Calculated properties

cubic spinel cadmium chromite by vdW-DF3-opt2 → cell volume per atom 11.4 Å3/atom; vs measured: volume = 11.34 Å³/atom (diffraction)
lanthanum terbium selenide (La6TbSe8) (Fm-3m, #225) by r2SCAN+rVV10 → cell volume per atom 29.5 Å3/atom
NaCaYWO6 (P21, #4) by r²SCAN → cell volume per atom 12.7 Å3/atom
CsLiBeGeP4 (I-4, #82) by r2SCAN+rVV10 → cell volume per atom 22.7 Å3/atom